{"compound": "(100) B1 yttrium(III) nitride surface", "system": "YN termination above YN, from the bulk band edges", "method": "r2SCAN", "conduction band minimum below the vacuum level [eV]": 2.83}
{"compound": "non-crystalline Y2O3", "system": "Ga_Y center, mean value for the sites sampled", "method": "HSE06", "remark": "this method failed its lab check; a learned potential made the glass", "defect U_eff, charge state -1 [eV]": -0.93}
{"compound": "CrTiSe3", "space_group": "P21/m, monoclinic", "method": "r2SCAN + SOC", "Ti orbital moment for magnetization along the b axis [μB]": -0.014}
{"compound": "HfTi3Rh2", "space_group": "P4mm, tetragonal", "method": "r2SCAN", "principal EFG component Vzz at the Hf site [×10²¹ V/m²]": 4.76, "η of the EFG at Hf": 0.00, "Hf quadrupolar coupling constant CQ (absolute value) [MHz]": 388, "maximum hafnium nuclear quadrupole resonance (NQR) frequency [MHz]": 83.2}
{"compound": "wurtzite zinc telluride", "system": "biaxially strained by -1.2% in the (10-10) plane", "method": "rev-vdW-DF2", "computed Eg^dir [eV]": 1.006, "lab value": "ZnTe (P63mc): band gap = 2.3 eV (nanostructure, micro-photoluminescence of single nanowires at room temperature)"}
{"compound": "SrNiGe", "space_group": "C2/m, monoclinic", "method": "r2SCAN", "bulk elastic modulus [GPa]": 51}
{"compound": "yttrium palladium borocarbide (YPd2B2C)", "space_group": "I4/mmm, tetragonal", "method": "r2SCAN", "one-dimensional rms displacement of Y atoms at 298 K [Å]": 0.085, "one-dimensional rms displacement of Pd atoms at 298 K [Å]": 0.077, "one-dimensional rms displacement of B atoms at 298 K [Å]": 0.094, "one-dimensional rms displacement of C atoms at 298 K [Å]": 0.091}
{"compound": "NbTa3CN3", "space_group": "P3m1, trigonal", "method": "PET-OMat-S (machine-learned potential)", "volume per atom [Å^3/atom]": 11.1}
{"compound": "MgIr7", "space_group": "Fm-3m, cubic", "method": "r2SCAN", "bulk elastic modulus [GPa]": 323}
{"compound": "Ag6InBi", "space_group": "Pmm2, orthorhombic", "method": "r2SCAN", "volume per atom [Å^3/atom]": 19.5}
{"compound": "Na4Pd3O8", "space_group": "R-3m", "method": "r2SCAN", "formation enthalpy [eV/atom]": -1.06}
{"compound": "BaHgSnS4", "space_group": "Ama2", "method": "HSE06", "volume per atom [Å^3/atom]": 28.7, "lab value": "BaHgSnS4 (Pnn2): volume = 27.66 Å³/atom (diffraction)"}